We ran DFT-r2SCAN on Lu$_2$Ba$_3$O$_7$ (#139) and found that its volume is 16.7 Å³ per atom. We ran DFT-r2SCAN on AgBa2Fe2N3 (Cc, #9) and found that its volume is 17.9 Å³ per atom. We ran DFT-r2SCAN on ZnCuPtMn (#216) and found that its volume is 13.8 Å³ per atom. We ran DFT-PBEsol on LaCoPoO6 (P312) (+1.5% biaxial strain in the (0001) plane) and found that its volume is 13.7 Å³ per atom. When Co$_3$Ta (#69) is calculated with DFT-r2SCAN, the volume is 12.1 Å³ per atom. As measured, Co3Ta (Pm-3m) has a volume of 12.36 Å³/atom (diffraction). We ran DFT-r2SCAN on BaNiN (P42/mmc) and found that its volume is 18.6 Å³ per atom. Experiment gives BaNiN (Pnma) a volume of 19.89 Å³/atom (diffraction). When Pt$_6$RhW (#139) is calculated with DFT-r2SCAN, the volume is 15.1 Å³ per atom. When Tl$_5$ICl$_4$ (#12) is calculated with r2SCAN+rVV10, the volume is 33.4 Å³ per atom. When AgNaF$_6$ (#148) (ε_[1-100] = +1%, uniaxial) is calculated with DFT-r2SCAN (remark: doubtful: two programs disagree under PBEsol), the volume is 13.9 Å³ per atom. When NaSbS$_2$ (#15) is calculated with DFT-PBEsol, the volume is 23.0 Å³ per atom. When NaSbS2 (P-1) is measured, the volume is 23.95 Å³/atom (diffraction). When Sn$_3$Si$_6$C (#44) is calculated with DFT-r2SCAN, the volume is 21.8 Å³ per atom. We ran PET-OMat-S (machine-learned potential) on Ir$_2$Pd$_3$RuSi$_3$ (#46) and found that its volume is 14.4 Å³ per atom. When V$_3$Ta$_2$HfC$_6$ (#123) is calculated with optPBE-vdW, the volume is 10.6 Å³ per atom. We ran r2SCAN+rVV10 on BaLa5P6 (C2/m) and found that its volume is 28.7 Å³ per atom. When Bi$_4$Rh$_6$Ba (#187) is calculated with DFT-r2SCAN, the volume is 20.4 Å³ per atom. We ran HSE12s on Pd$_4$Au (#139) and found that its volume is 15.5 Å³ per atom. When In$_2$AuBa$_6$ (#14) is calculated with DFT-r2SCAN, the volume is 49.0 Å³ per atom. We ran SevenNet-0 (machine-learned potential) on Ga$_4$Pt$_2$Mg$_3$ (#12) and found that its volume is 17.3 Å³ per atom. We ran DFT-r2SCAN on Ti$_3$Mg (#187) and found that its volume is 18.4 Å³ per atom. When ScLuSe$_2$O$_6$F$_2$ (#6) is calculated with SevenNet-0 (machine-learned potential), the volume is 15.4 Å³ per atom. We ran r2SCAN+U on TaMnBa$_2$O$_6$ (#139) and found that its volume is 13.5 Å³ per atom. When Ba2ZrNbO6 (Fm-3m) is calculated with SevenNet-0 (machine-learned potential), the volume is 14.9 Å³ per atom. We ran MS-B86bl on Ni$_2$PdCoSi$_4$ (#6) (ε$_{biax}$ = +1.5% in the (001) plane) and found that its volume is 12.7 Å³ per atom. We ran r2SCAN+U+rVV10 on C$_{14}$H$_{28}$CoN$_2$O$_{12}$ (#2) and found that its volume is 8.4 Å³ per atom. When SnAl$_2$Rh$_2$ (#164) is calculated with DFT-PBEsol, the volume is 16.6 Å³ per atom. When Cd2GeSe4 (Fmm2) is calculated with DFT-PBEsol (remark: doubtful: it relaxed to a cell whose proportions differ from the given one's by over 8%), the volume is 27.7 Å³ per atom. When C$_{20}$H$_6$F$_{10}$N$_2$ (#2) is calculated with r2SCAN+rVV10, the volume is 10.4 Å³ per atom. Experiment gives C20H6F10N2 (P-1) a volume of 11.36 Å³/atom (293 K, diffraction). We ran r2SCAN+rVV10 on Na5YO4 (Pbca) and found that its volume is 15.6 Å³ per atom. We ran DFT-r2SCAN on Ga$_2$In$_5$As$_2$Sb$_5$ (#160) (external pressure of 2 GPa) and found that its volume is 30.3 Å³ per atom. We ran DFT-r2SCAN on Mg2HgZnSe4 (P3m1) and found that its volume is 26.2 Å³ per atom. We ran DFT-r2SCAN on GaBa$_3$S$_4$Cl (#62) and found that its volume is 28.0 Å³ per atom. As measured, it has a volume of 27.44 Å³/atom (153 K, diffraction). We ran r2SCAN+D3(BJ) on ZnLiRbSe$_2$ (#119) and found that its volume is 23.7 Å³ per atom.